Calculated properties

With HSE06, we obtain for Zn substituting for C in Ag2CO3 [P21/m] (1 in 6) a calculated maximum gap around the Fermi energy of 1.305 eV and a calculated energy gap between occupied and unoccupied states of 0.037 eV. In the lab, undoped Ag2CO3 (monoclinic, P21/m) shows a band gap of 2.36 eV (powder, UV-vis diffuse reflectance).

With PET-OMat-S (machine-learned potential), we obtain for ordered In0.5Ga0.5B2N3 [No. 8] a lowest zone-center optical phonon frequency (negative if imaginary) of 43.54 1/cm.

With r2SCAN+rVV10, we obtain for the barium antimonide Ba5Sb4 [No. 64] a V/N of 40.7 Å3/atom.

With r2SCAN+rVV10 shifted to the HSE06 gap, we obtain for C11H8Br2 [P-1] a refractive index in the long-wavelength limit of 1.95, a high-frequency dielectric constant ε∞ of 3.81, a refractive index n (λ = 589 nm) of 2.05, a Δn(λ → ∞) of 0.510, a birefringence (λ = 589 nm) of 0.630 and a νd of 12.

With r²SCAN, we obtain for the calcium lanthanum rhodium arsenide CaLaRh2As2 [No. 44] an E_form of -1.12 eV atom⁻¹.

With SevenNet-0 (machine-learned potential), we obtain for the iron bismuth tin oxide FeBi2SnO6 [No. 14] a B0 of 123 GPa.

With r2SCAN+rVV10, we obtain for C14H34B18CoOS4 [No. 1] an elastic constant C24 of 0.2 GPa, an elastic constant C25 of 0.5 GPa, an elastic constant C26 of -1.1 GPa, an elastic constant C34 of -2.9 GPa, an elastic constant C35 of -0.3 GPa and an elastic constant C36 of -0.5 GPa.

With r2SCAN+U+rVV10, we obtain for the barium manganese bromide Ba2MnBr6 [No. 14] an energy above the convex hull of 5 meV/atom and a mass density of 4.66 g/cm^3.